## Y₄NiIn [F-43m]
r2SCAN meta-GGA results
elastic constant (C11): 87.2 GPa
elastic constant (C12): 47.0 GPa
elastic constant (C44): 29.1 GPa

## Zr₃TiAu₄Al₄ [C2/m]
DFT (PBEsol) results
volume: 17.4 Å³ per atom

## MgAg₈Ga₂ [C2/m]
r2SCAN meta-GGA results
width of hyperbolic range: 0.00 eV
mean interband ε2 from 800 to 2500 nm: 37

## IrSn₂ [Fm-3m]
PET-MAD-S 1.6 (machine-learned potential) results
volume: 21.6 Å³ per atom
experimental value: volume = 21.22 Å³/atom (diffraction)

## Bi(SO₃)F [P2₁/m], positive charge carriers (holes)
r2SCAN with spin–orbit coupling results
highest power factor over relaxation time (300 K): 13 ×10¹⁰ W/(m K² s)
highest power factor over relaxation time (600 K): 25 ×10¹⁰ W/(m K² s)
highest power factor over relaxation time (900 K): 31 ×10¹⁰ W/(m K² s)

## TaNb₄C₄ [I4/m]
r2SCAN meta-GGA results
elastic constant (C11): 521 GPa
elastic constant (C12): 162 GPa
elastic constant (C13): 108 GPa
elastic constant (C33): 564 GPa
elastic constant (C44): 136 GPa
elastic constant (C66): 174 GPa

## LaY₃ [P-6m2]
DFT (PBEsol) results
resistivity times mean free path, ρλ (mean over directions): 13.82 10⁻¹⁶ Ω m²
resistivity times mean free path, ρλ (in the basal plane): 15.93 10⁻¹⁶ Ω m²
resistivity times mean free path, ρλ (along c): 10.93 10⁻¹⁶ Ω m²
Poisson's ratio (Hill average): 0.275
longitudinal speed of sound in a polycrystal: 3.470 km/s
transverse speed of sound in a polycrystal: 1.932 km/s

## Ta₅W₅Mo₂ [P4/mmm]
r2SCAN meta-GGA results
shear modulus: 102 GPa
Young's modulus: 270 GPa